Simulation summary

r2SCAN predicts that triclinic Ba2Cu3F12 [P-1, #2] has an electron effective mass of 1.50 m_e. r2SCAN+rVV10 predicts that hexagonal Nd3TiSb5 [P63/mcm, #193] has a first-neighbor distance r(Ti–Sb) of 2.84 angstrom, a shortest Sb–Sb bond length of 3.10 angstrom and a first-neighbor distance r(Nd–Sb) of 3.17 angstrom. r2SCAN predicts that monoclinic ZrPO4 [Cm, #8] has an energy above the convex hull of 101 meV atom⁻¹, a cohesive energy (E_coh) of 6.36 eV per atom and a density ρ of 3.74 g cm⁻³. r2SCAN gives tetragonal CaY2Zn3 [P4/mmm, #123] a bulk modulus B_0 of 53 GPa. r2SCAN gives tetragonal YAcCo4B4 [P4/mmm, #123] a partial DOS of Y 4d states at E_F per eV and Y atom of 0.43, a partial DOS of Ac 6d states at E_F per eV and Ac atom of 0.54, a partial DOS of Ac 5f states at E_F per eV and Ac atom of 0.14, a partial DOS of Co 3d states at E_F per eV and Co atom of 0.44 and a partial DOS of B 2p states at E_F per eV and B atom of 0.16. r2SCAN+rVV10 gives orthorhombic Cs2Pt3Po4 [Fmmm, #69] an electric field gradient V_zz at Cs of 6.70 ×10²¹ V/m², a Cs-site field-gradient asymmetry parameter of 0.36, an absolute value of eQV_zz/h at the cesium nucleus of 0.556 MHz, a highest pure quadrupole resonance frequency of cesium of 0.117 MHz, an electric field gradient V_zz at Po of -4.44 ×10²¹ V/m² and a Po-site field-gradient asymmetry parameter of 0.66. r2SCAN+rVV10 predicts that triclinic C6H8Cu2I2N2 [P-1, #2] has a hole DOS mass m_dh of 8.5 m_e, a valence band effective density of states N_v at 300 K of 6.3e+20 cm^-3 and an energy separation between the two highest valence bands of 0.01 eV. r2SCAN+rVV10 predicts that In3AsSe3 [Cm] (at 300 K) has an a-axis phonon thermal conductivity κ_ph of 1.9 W/(m K), a b-axis lattice thermal conductivity of 3.7 W/(m K) and a lattice thermal conductivity along the c axis of 1.8 W/(m K). HSE06 predicts that triclinic BaCa2Ge3O9 [P-1, #2] has a theoretical direct gap E_g^dir of 5.15 eV and a theoretical band gap with SOC of 5.13 eV. r2SCAN gives hexagonal SrAuSn [P-6m2, #187] an atomic volume of 27.3 Å^3/atom. Experiment gives SrAuSn (Pnma) a volume of 25.91 Å³/atom (diffraction). r2SCAN shifted to the HSE06 gap predicts that cubic Cs2RbIrO6 [Fm-3m, #225] has an α_dir(589 nm) of 14 per μm and a photovoltaic efficiency limit of a 0.5 μm film from direct optical transitions of 23.0 %. r2SCAN+rVV10 gives RbErS2 (10-14) grown on MoSe2 (0001) a W_sep of 0.334 J/m2, a minimum interfacial distance of 3.48 angstrom and an interface dipole Δ of -0.411 eV. r2SCAN gives La3Ni7Au2 [R-3m] an ε″ (interband, 3 eV) of 15 and an ε″ (interband, 5 eV) of 6.7. r2SCAN predicts that tetragonal CoFeRhO4 [P4122, #91] has a Weiss constant θ of -329 K, a spin-wave bandwidth of 73 meV and an exchange stiffness parameter of 4.5 pJ/m. r2SCAN+rVV10 with HSE06 band edges predicts that the NdCd (110)/SrCu2O2 (100) contact (remark: this method failed a lab check: a barrier's change between two metals on one substrate; 4f levels left out) has an n-type SBH of 0.67 eV and a p-type SBH of 2.42 eV. r2SCAN predicts that monoclinic Fe2AsS3 [Pm, #6] has a Pugh's ratio B/G of 1.21, a longitudinal elastic wave velocity (v_l) of 7.33 km/s, a shear-wave speed c_s of 4.59 km/s, a Debye-averaged speed of sound of 5.06 km/s, a Debye temp. of 622 K and a minimum lattice thermal conductivity of 1.6 W/(m K). r2SCAN predicts that cubic Cr4GeSe8 [F-43m, #216] has a bulk modulus B_0 of 54 GPa. r2SCAN predicts that orthorhombic LaZn7Al5 [Imm2, #44] has a density ρ of 5.55 g cm⁻³. r2SCAN + spin-orbit coupling gives holes in the valence band of tetragonal Sc2VO4(AsO4) [I-4m2, #119] an absolute Seebeck coefficient S(T = 600 K) at doping level N = 1e+18 cm⁻³ of 783 μV/K, an absolute Seebeck coefficient S(T = 600 K) at doping level N = 1e+19 cm⁻³ of 585 μV/K, an absolute Seebeck coefficient S(T = 600 K) at doping level N = 1e+20 cm⁻³ of 388 μV/K and an absolute Seebeck coefficient S(T = 600 K) at doping level N = 1e+21 cm⁻³ of 205 μV/K. r2SCAN gives Y4Ta2Ga3C3 [C2/c] a plasma frequency ω_p of 2.39 eV, a root-mean-square Fermi velocity of 3.91 ×10⁵ m/s, a figure of merit ρ_0λ of 34.3 ×10⁻¹⁶ Ω m², a lowest plasma frequency ω_p of 1.46 eV, a maximum plasma energy ħω_p of 2.81 eV and a resistivity scaling figure of merit ρλ for the best axis of 25.0 ×10⁻¹⁶ Ω m². r2SCAN gives orthorhombic Y5Sn11 [Immm, #71] a C_abs/V of a small sphere in water (400–700 nm) of 14 μm²/μm³ and a C_abs/V of a small sphere in water (700–1350 nm) of 3.9 μm²/μm³. r2SCAN gives monoclinic Sc4OsCl4 [C2/c, #15] (at 300 K) a κ-weighted median phonon group velocity for transport along the least conductive direction of 1.8 km/s and a median lifetime of phonons carrying heat along the worst-conducting direction of 11 ps. r2SCAN predicts that Re2P [Pnma] has an atomic volume of 13.6 Å^3/atom. Measurements on Re2P (Pnma) find a volume of 13.62 Å³/atom (diffraction). r2SCAN gives Sc3MgC [Pm-3m] an ε″ (interband, 0.5 eV) of 25, an ε″ (interband, 0.75 eV) of 17, an ε″ (interband, 1 eV) of 14, an ε″ (interband, 1.25 eV) of 11, an ε″ (interband, 1.5 eV) of 10 and an ε″ (interband, 2 eV) of 20. r2SCAN gives NaMgBeF5 [C2/c] a mean Bader effective charge Q_B of Na of 0.92 e, a mean Bader effective charge Q_B of Mg of 1.80 e, a mean Bader effective charge Q_B of Be of 1.78 e and a mean Bader effective charge Q_B of F of -0.90 e. r2SCAN gives triclinic Ti2V2Mo5 [P1, #1] an atomic volume of 15.2 Å^3/atom. HSE12 predicts that monoclinic Sr2Cd4AlInSi2 [C2, #5] has an atomic volume of 24.0 Å^3/atom. r2SCAN+rVV10 gives triclinic C13H18BrNO2 [P-1, #2] a Pugh's ratio B/G of 2.06, a longitudinal elastic wave velocity (v_l) of 3.67 km/s, a shear-wave speed c_s of 1.99 km/s, a Debye-averaged speed of sound of 2.22 km/s, a Debye temp. of 318 K and a minimum lattice thermal conductivity of 0.99 W/(m K). r2SCAN+rVV10 gives Ca2TeAt2 [P-3m1] a first-neighbor distance r(Ca–Te) of 3.18 angstrom and a first-neighbor distance r(Ca–At) of 3.22 angstrom. r2SCAN+rVV10 shifted to the HSE06 gap predicts that triclinic ReF7 [P-1, #2] has a principal refractive index at 589 nm (25° from a) of 1.77, a refractive index at 589 nm at 31° to the c axis of 1.81 and a refractive index at 589 nm in a direction 25° from the b axis of 1.82. r2SCAN+rVV10 predicts that Cu2HgSnTe2Se2 [Fmm2] has a number of electrons in occupied 5p states per Sn atom of 2.1, a number of electrons in occupied 5s states per Te atom of 1.8, a Te 5s-band center vs. E_F (occupied states) of -11.78 eV, a number of electrons in occupied 5p states per Te atom of 4.6, a Te 5p-band center vs. E_F (occupied states) of -3.19 eV and a number of electrons in occupied 4p states per Se atom of 4.7. r2SCAN predicts that tetragonal Ba2Pt4GaSb3 [P-4m2, #115] has a hyperbolic bandwidth of 0.00 eV and a mean imaginary part of the interband dielectric function from 800 to 2500 nm of 28.